The measured first ionization energy of In is 558 kJ/mol. Sn has a first ionization energy of 709 kJ/mol. The first ionization energy of Sb is 831 kJ/mol. In the gas phase, Te has a first ionization energy of 869 kJ/mol as a free atom. I has a first ionization energy of 1008 kJ/mol. Tables give the first ionization energy of Xe as 1170 kJ/mol.